DFT results

Compound & Symmetry & System & Method & Remark & Result & experiment \\
\hline
CdGeO₃ ilmenite & - & - & r²SCAN & - & elastic constant C11 326 GPa; elastic constant C12 153 GPa; elastic constant C13 104 GPa; elastic constant C33 243 GPa; elastic constant C44 39.2 GPa; elastic constant C14 12.1 GPa & - \\
LiCr₂TaO₆ & R3 & - & r2SCAN+U shifted to the HSE06 gap & - & long-wavelength index of refraction 2.12; ion-clamped dielectric constant 4.51; index of refraction n for 589 nm light 2.18; long-wavelength refractive-index anisotropy 0.037; birefringence at 589 nm 0.039; Abbe no. 29 & - \\
melt-quenched amorphous Al₂MgO₄ & - & Y substitutional on Al (YAl), ⟨…⟩ over sites & HSE & this method failed its lab check; a learned potential made the glass; often metastable & charge-state transition level (0/-) referenced to the VBM 5.50 eV; charge-state transition level (0/-) under the CBM -0.33 eV & - \\
C₁₅H₂₀ClNO₃ & P-1 & - & r2SCAN+rVV10 shifted to the HSE06 gap & - & direct absorption edge (α = 1 μm⁻¹) 4.70 eV; computed offset of the absorption onset above the band gap 0.02 eV; direct absorption edge (α = 10 μm⁻¹) 4.70 eV; direct optical absorption coefficient α at λ = 589 nm 0.00 per μm; limiting efficiency of a 0.5-micrometre-thick solar cell based on the direct absorption spectrum 0.0 % & - \\
ZrNb₃Mn₈ & P-4m2 & (102) surface plane & r²SCAN & - & surface energy σ 2.3 J m-2 & - \\
SrTa₄O₁₁ & P6₃22 & hole-type charge carriers & r2SCAN + spin-orbit coupling & - & Seebeck coefficient α for a doping density of 1e+18/cm³ at room temperature 578 uV/K; Seebeck coefficient α for a doping density of 1e+19/cm³ at room temperature 382 uV/K; Seebeck coefficient α for a doping density of 1e+20/cm³ at room temperature 211 uV/K; Seebeck coefficient α for a doping density of 1e+21/cm³ at room temperature 118 uV/K & - \\
Tl₂Mn₃S₆ & C2/m & - & r²SCAN & - & zz component of the Tl electric-field-gradient tensor in its principal axis system -11.4 ×10²¹ V/m²; EFG asymmetry parameter η at the Tl site 0.07 & - \\
Rh2SnAs & P21 & (10-2) surface & r2SCAN+rVV10 & - & work function 4.6 eV & - \\
zinc oxide/Mg₀.₁₂₅Cd₀.₁₈₇₅Zn₀.₆₈₇₅O heterostructure, coherently strained to (0001)-oriented ZnO & - & - & HSE06 + spin-orbit coupling & - & conduction-band offset (second layer minus the first layer) -0.280 eV; computed band gap E_g of the first layer 2.47 eV; computed band gap E_g of the second layer 2.26 eV & - \\
Sr₃Ga₄O₉ & P-1 & - & strained cells' levels (r2SCAN, without spin-orbit coupling) & - & deformation potential Ξ of the conduction band 1.8 eV & - \\
MgGa₂TeSe₃ & P1 & - & derived from HSE06, and from the study of doping limits (r2SCAN+rVV10, against HSE06's band edges) & - & energy difference between the n-type and p-type doping limits 0.92 eV & - \\
Sc₆As₃P₂Se & C2/m & - & r²SCAN & - & real part of the dielectric constant at a wavelength of 633 nm 10; imaginary permittivity ε″ at 633 nm 11 & - \\
Rb3PaU2S6 & C2/m & - & r2SCAN+rVV10 & - & density of states at the Fermi level 0.43 per eV per atom & - \\
YPt₃B & P2₁/m & - & r²SCAN & - & L* value 77; CIE a* 1; colour coordinate b* 3; chroma C* 3 & - \\
Y₆MoO₁₂ & R-3 & - & r²SCAN & - & mean linear thermal expansivity at 100 K 4.2 ppm/°C; mean linear thermal expansivity at 200 K 7.3 ppm/°C; mean linear thermal expansivity at room temperature 8.7 ppm/°C; mean linear thermal expansivity at 400 K 9.4 ppm/°C; mean linear thermal expansivity at 500 K 9.8 ppm/°C; mean linear thermal expansivity at 700 K 10.1 ppm/°C & - \\
AgAuCl₄ & C2/c & CB electrons & r2SCAN + spin-orbit coupling & The undoped crystal's own electrons and holes change the coefficient by 10 μV/K or more up to 10¹⁸ per cm³ at 600 K and up to 10¹⁹ at 900 K, and the second set's often at heavier doping and lower temperature too. Those values hang on the gap, and on giving electrons and holes the same relaxation time. r2SCAN usually makes a gap too narrow. HSE06 gives these bands a gap of 1.83 eV & Seebeck coefficient α for a doping density of 1e+18/cm³ at room temperature -537 uV/K; Seebeck coefficient α for a doping density of 1e+19/cm³ at room temperature -340 uV/K; Seebeck coefficient α for a doping density of 1e+20/cm³ at room temperature -158 uV/K; Seebeck coefficient α for a doping density of 1e+21/cm³ at room temperature -32 uV/K & - \\
Sr₂Zn₄InGe₃ & P-4m2 & - & r²SCAN & - & G 34.4 GPa; E-modulus 86.9 GPa; Poisson's ratio 0.26; calculated density 6.10 g cm⁻³; bulk modulus 61.5 GPa; universal anisotropic index 0.08 & - \\
Zr₂Pd₂InSb & I-42d & hole-type charge carriers & r2SCAN + spin-orbit coupling & The undoped crystal's own electrons and holes change the coefficient by 10 μV/K or more up to 10¹⁹ per cm³ at 600 K and up to 10²⁰ at 900 K, and the second set's often at heavier doping and lower temperature too. Those values, of which some even have their sign reversed, hang on the gap, and on giving electrons and holes the same relaxation time. HSE06 gives these bands a gap of 0.63 eV & maximum PF/τ at room temperature with a Seebeck coefficient of at least 100 μV/K in magnitude 15 ×10¹⁰ W/(m K² s) & - \\
Lu₇BiMo₄O₂₄ & P1 & (100) surface plane & r2SCAN+U & - & surface energy σ 0.9 J m-2 & - \\
C15 YRh₂ & - & - & PET-MAD (a learned potential that was trained on r2SCAN), at its own relaxed structure and not DFT's & - & formation energy from the elements -0.8 eV per atom & formation enthalpy = -196 kJ/mol (by direct-synthesis calorimetry) \\
K2BrCl8 & P-1 & - & r2SCAN+rVV10 & - & mean atomic volume 29 Å3/atom & - \\
monoclinic gallium oxide (100) contacted by magnesium(10-11) & - & - & r2SCAN+rVV10 with HSE06 band edges & this method failed a lab check: a barrier's change between two metals on one substrate & Φ_Bn -0.118 eV; Φ_Bp 4.29 eV & - \\
Zn3Al12Ge & P4/mmm & - & r²SCAN & - & zz component of the Ge electric-field-gradient tensor in its principal axis system -0.28 ×10²¹ V/m²; EFG asymmetry parameter η at the Ge site 0.00; abs(C_Q) for Ge 1.34 MHz; highest-frequency Ge NQR line 0.223 MHz & - \\
Al in place of Si at the interface of C49-TiSi2(021) on Si(110) & - & 1.19×10¹⁴ per cm² & r²SCAN & the contact is strongly strained; the reference site may not be converged; an idealized interface; this method failed its lab check & impurity energy at the interface relative to the Si interior -1.18 eV; segregation energy referenced to the C49-TiSi₂ interior (negative favours the interface) -0.04 eV; partition energy, bulk C49-TiSi₂ minus bulk Si -1.15 eV & - \\
Ca₂ScS₃ & P-3m1 & - & GGA-PBEsol & - & minimum optical phonon frequency ω_min at the Γ point (imaginary modes negative) 138.4 cm⁻¹ & - \\
Cs2NaNpF6 & Fm-3m & - & HSE & - & computed band gap 2.9 eV & - \\
zinc tin phosphide (100)/aluminum phosphide (100), fit 2 & - & - & r2SCAN+rVV10 & not checked against measurements & valence-band offset (film minus the substrate) 0.70 eV; conduction-band offset (film minus the substrate) 0.11 eV & - \\
W₂MoTe₄Se₂ & P3m1 & CB electrons & r2SCAN + spin-orbit coupling & The undoped crystal's own electrons and holes change the coefficient by 10 μV/K or more up to 10¹⁸ per cm³ at 300 K, up to 10¹⁹ at 600 K and up to 10²⁰ at 900 K, and the second set's often at heavier doping and lower temperature too. Those values hang on the gap, and on giving electrons and holes the same relaxation time. r2SCAN usually makes a gap too narrow. HSE06 gives these bands a gap of 0.38 eV & Seebeck coefficient α for a doping density of 1e+18/cm³ at 900 K -102 uV/K; Seebeck coefficient α for a doping density of 1e+19/cm³ at 900 K -138 uV/K; Seebeck coefficient α for a doping density of 1e+20/cm³ at 900 K -161 uV/K; Seebeck coefficient α for a doping density of 1e+21/cm³ at 900 K -64 uV/K & - \\
barylite-2O BaBe₂Si₂O₇ & - & - & r2SCAN shifted to the HSE06 gap & - & n (E ∥ a, λ = 589 nm) 1.70; index of refraction along b at a wavelength of 589 nm 1.68; refractive index n_c at 589 nm 1.69 & BaBe2Si2O7 (barylite, orthorhombic): refractive index = 1.7 (at 589 nm, single value) \\
3R-CuFeO₂ & - & - & r2SCAN+U & - & E_hull 12 meV atom⁻¹; calculated density 5.50 g cm⁻³ & density = 5.52 g/cm³ (delafossite, synthetic) \\
Y₆SnGe₂Se₃ & C2/m & - & r2SCAN+rVV10 & - & imaginary part of the dielectric constant due to interband transitions at 0.5 eV 19; imaginary part of the dielectric constant due to interband transitions at 0.75 eV 13; imaginary part of the dielectric constant due to interband transitions at 1 eV 13; imaginary part of the dielectric constant due to interband transitions at 1.25 eV 14; imaginary part of the dielectric constant due to interband transitions at 1.5 eV 12; imaginary part of the dielectric constant due to interband transitions at 2 eV 9.4 & - \\
Dy16O23(O2) & P1 & - & r²SCAN & - & G 67 GPa; E-modulus 174 GPa & - \\